DFT results

We ran r²SCAN on Ge (P4₂/mnm, #136) and found that its a-axis length is 5.577 angstrom and its lattice constant c is 10.02 angstrom.

We ran r²SCAN on an Ag_Cu center (site 3 of 4) in ordered Mg₀.₇₅Zn₀.₂₅Cu₂ (Cm, #8) (1 in 24) and found that its a-axis length is 8.489 angstrom, its length of lattice vector b is 4.918 angstrom, its lattice constant c is 8.479 angstrom, its avg. dopant–NN distance (6 neighbors) is 2.556 angstrom and its volumetric strain based on volume per atom is 1.546 %.

We ran PBE0 on CoSb3 (Im-3) and found that its a-axis length is 9.003 angstrom. Experiment gives it a = 9.039 Å.

We ran HSE06 on FeNb₂O₆ (C2/m, #12) and found that its a-axis length is 9.818 angstrom, its length of lattice vector b is 3.760 angstrom, its lattice constant c is 6.646 angstrom, its density is 5.018 g/cm³, its ⟨dNN⟩ is 1.861 angstrom and its conventional-cell β is 114.4 degrees.

When As substituting for Sb (5-fold site) in La2Pd4AgSb3 (C222) (1 in 9) is calculated with r²SCAN, the a-axis length is 6.470 angstrom, the length of lattice vector b is 6.459 angstrom, the lattice constant c is 10.56 angstrom, the avg. dopant–NN distance (5 neighbors) is 2.510 angstrom and the volumetric strain based on volume per atom is -1.260 %.

We ran RPBE on AlB2-type B₂Lu and found that its a-axis length is 3.257 angstrom and its lattice constant c is 3.726 angstrom. As measured, it has a = 3.246, c = 3.704 Å (hexagonal).

We ran r²SCAN on Ge₂NbO₈Y (I4̄m2, #119) and found that its a-axis length is 6.779 angstrom and its lattice constant c is 6.230 angstrom.

We ran r²SCAN on ceria (CeO₂) (Fm3̄m, #225) and found that its a-axis length is 5.438 angstrom. Measurements on it find a = 5.411 Å (cerianite).